CaAu8Zn4 in I4/mmm
functional: r2SCAN
energy above hull: 0.0 meV/atom
cohesive energy: 3.08 eV/atom
states at Fermi level: 0.27 per eV per atom
unenhanced Sommerfeld coefficient: 8.3 mJ/(mol K²)
density: 13.74 g/cm³
formation energy with spin-orbit coupling: -0.366 eV/atom

Al₂Ni₂Co₃Ti₃ in C2/m, monoclinic
functional: PBEsol+DMFT
electronic heat capacity coefficient γ: 21.31 mJ/(mol K²)

Pd₂TiZr₃ in Cmmm, orthorhombic
functional: r2SCAN
energy above hull: 87 meV/atom
cohesive energy: 5.39 eV/atom
states at Fermi level: 0.80 per eV per atom
unenhanced Sommerfeld coefficient: 11.28 mJ/(mol K²)
density: 7.70 g/cm³

HgNa₄P₂ in R3̄m, rhombohedral
functional: r2SCAN+rVV10
vibrational entropy (50 K): 35.0 J/(mol K)
vibrational entropy (100 K): 95.9 J/(mol K)
vibrational entropy (200 K): 191.1 J/(mol K)
vibrational entropy (298 K): 254.8 J/(mol K)
vibrational entropy (600 K): 373.1 J/(mol K)
vibrational entropy (1000 K): 461.3 J/(mol K)

InAg₅Eu in Pnma, orthorhombic
functional: r2SCAN
energy above hull: 0.0 meV/atom
cohesive energy: 2.92 eV/atom
states at Fermi level: 0.43 per eV per atom
unenhanced Sommerfeld coefficient: 7.14 mJ/(mol K²)
density: 9.15 g/cm³

Co₅NiGe₃ in P6₃/mcm, hexagonal, pressure: 4 GPa
functional: PBEsol+DMFT
electronic heat capacity coefficient γ: 43.992 mJ/(mol K²)

AlCr₂Ta₂C₃ in P6₃/mmc, hexagonal, -0.5% equibiaxial strain in (0001)
functional: PBEsol+DMFT
electronic heat capacity coefficient γ: 19.056 mJ/(mol K²)

brannerite-type manganese metavanadate (MnV2O6) in C2/m, monoclinic
functional: r2SCAN+U
isochoric heat capacity (50 K): 21.6 J/(mol K)
isochoric heat capacity (100 K): 67.5 J/(mol K)
isochoric heat capacity (200 K): 130.5 J/(mol K)
isochoric heat capacity (298 K): 164.7 J/(mol K)
isochoric heat capacity (600 K): 204.3 J/(mol K)
isochoric heat capacity (1000 K): 216.9 J/(mol K)

Ga₅Ba₆O in R3̄c, rhombohedral
functional: r2SCAN
energy above hull: 0.0 meV/atom
cohesive energy: 3.32 eV/atom
states at Fermi level: 0.40 per eV per atom
unenhanced Sommerfeld coefficient: 11.3 mJ/(mol K²)
density: 5.29 g/cm³

PbNiY in Pnma, orthorhombic
functional: r2SCAN
isochoric heat capacity (50 K): 33.0 J/(mol K)
isochoric heat capacity (100 K): 57.9 J/(mol K)
isochoric heat capacity (200 K): 69.9 J/(mol K)
isochoric heat capacity (298 K): 72.6 J/(mol K)
isochoric heat capacity (600 K): 74.1 J/(mol K)
isochoric heat capacity (1000 K): 74.7 J/(mol K)

NiRu₃ScY in R3m, rhombohedral
functional: PBEsol+DMFT
electronic heat capacity coefficient γ: 10.092 mJ/(mol K²)

Rh₆Ti₃Hf in P2₁/m, monoclinic
functional: r2SCAN
energy above hull: 29 meV/atom
cohesive energy: 6.16 eV/atom
states at Fermi level: 0.56 per eV per atom
unenhanced Sommerfeld coefficient: 13.2 mJ/(mol K²)
density: 10.45 g/cm³
formation energy with spin-orbit coupling: -0.848 eV/atom

TiNi6In in P4/mmm
functional: r2SCAN
energy above hull: 25 meV/atom
cohesive energy: 4.64 eV/atom
states at Fermi level: 0.64 per eV per atom
unenhanced Sommerfeld coefficient: 12.00 mJ/(mol K²)
density: 8.92 g/cm³

CdBa₂Br₆ in P2₁/c, monoclinic
functional: r2SCAN+rVV10
isochoric heat capacity (50 K): 130.5 J/(mol K)
isochoric heat capacity (100 K): 190.8 J/(mol K)
isochoric heat capacity (200 K): 215.1 J/(mol K)
isochoric heat capacity (298 K): 220.5 J/(mol K)
isochoric heat capacity (600 K): 223.2 J/(mol K)
isochoric heat capacity (1000 K): 224.1 J/(mol K)

2H-NbS2 in P63/mmc
functional: PBEsol+DMFT
electronic heat capacity coefficient γ: 7.731 mJ/(mol K²)
expt.: Sommerfeld coefficient = 18.39 mJ/(mol K²) (below 10 K, from the heat capacity, on a polycrystal)

MnCoMg₆O₈ in P4/mmm, tetragonal
functional: r2SCAN+U
vibrational entropy (50 K): 3 J/(mol K)
vibrational entropy (100 K): 32 J/(mol K)
vibrational entropy (200 K): 141 J/(mol K)
vibrational entropy (298 K): 250 J/(mol K)
vibrational entropy (600 K): 491 J/(mol K)
vibrational entropy (1000 K): 686 J/(mol K)

SnHgCuAgS₄ in I4̄, tetragonal
functional: a learned potential, harmonic, on a structure that the potential relaxed and DFT didn't
ratio of the lowest phonon gap's upper edge to its lower (1 if there is no gap) by a learned potential: 1.59
zero-point energy by a learned potential: 33.5 meV per atom
vibrational entropy at 298 K by a learned potential: 296.8 J/(mol K)

Sn₃NiPt₂La₃ in P6̄2m, hexagonal
functional: PBEsol+DMFT
electronic heat capacity coefficient γ: 8.199 mJ/(mol K²)

In₅Y₆Li in Cmmm, orthorhombic
functional: r2SCAN
energy above hull: 15 meV/atom
cohesive energy: 3.75 eV/atom
states at Fermi level: 0.50 per eV per atom
unenhanced Sommerfeld coefficient: 14.2 mJ/(mol K²)
density: 5.86 g/cm³

FeMnNbHf in P4mm, tetragonal
functional: r2SCAN
energy above hull: 144 meV/atom
cohesive energy: 5.20 eV/atom
states at Fermi level: 0.27 per eV per atom
unenhanced Sommerfeld coefficient: 2.60 mJ/(mol K²)
density: 10.68 g/cm³
formation energy with spin-orbit coupling: -0.032 eV/atom

Cu₃MoTi₄ in P4/mmm, tetragonal
functional: PBEsol+DMFT
electronic heat capacity coefficient γ: 44.576 mJ/(mol K²)

Ag5Co in P4/mmm
functional: PBEsol+DMFT
electronic heat capacity coefficient γ: 95.94 mJ/(mol K²)

VInCd₂As₄ in I4̄, tetragonal, +0.75% equibiaxial strain in (001)
functional: PBEsol+DMFT
electronic heat capacity coefficient γ: 1.392 mJ/(mol K²)

Au₄Mg₂Y₃ in Amm2, orthorhombic
functional: r2SCAN
energy above hull: 6 meV/atom
cohesive energy: 4.09 eV/atom
states at Fermi level: 0.65 per eV per atom
unenhanced Sommerfeld coefficient: 13.77 mJ/(mol K²)
density: 9.22 g/cm³
formation energy with spin-orbit coupling: -0.848 eV/atom

Fe₂YSi₂ in I4/mmm, tetragonal
functional: PBEsol
lowest optical phonon at the zone centre (negative if imaginary): 165.4 cm⁻¹
mean linear thermal expansion coefficient at 300 K: 7.303 10⁻⁶/K
mean Grüneisen parameter at 300 K: 1.338
heat capacity at constant pressure at 300 K: 111.10 J/(mol K)
entropy at 298.15 K: 119.70 J/(mol K)

Ni₂PtWGe₂ in P4mm, tetragonal
functional: PBEsol+DMFT
electronic heat capacity coefficient γ: 8.478 mJ/(mol K²)

InNi₉Sb₂ in P4/mmm, tetragonal
functional: r2SCAN
energy above hull: 31 meV/atom
cohesive energy: 4.21 eV/atom
states at Fermi level: 0.36 per eV per atom
unenhanced Sommerfeld coefficient: 10.1 mJ/(mol K²)
density: 9.77 g/cm³
formation energy with spin-orbit coupling: -0.096 eV/atom

Ni₂Ta₂Y in I4/mmm, tetragonal
functional: PBEsol+DMFT
electronic heat capacity coefficient γ: 18.460 mJ/(mol K²)

CuY₂O₄ in I4/mmm, tetragonal
functional: PBEsol+DMFT
electronic heat capacity coefficient γ: 3.626 mJ/(mol K²)

Al₄TiIr₂ in R3̄m, rhombohedral
functional: PBEsol+DMFT
electronic heat capacity coefficient γ: 5.964 mJ/(mol K²)

Nb₂NiS₄Se₂ in C2/m, monoclinic
functional: PBEsol+DMFT
electronic heat capacity coefficient γ: 4.536 mJ/(mol K²)

TiGeO4 in Cmmm, element: Ti
functional: r2SCAN, harmonic, at constant volume
harmonic heat capacity at 298 K by r2SCAN: 106.2 J/(mol K)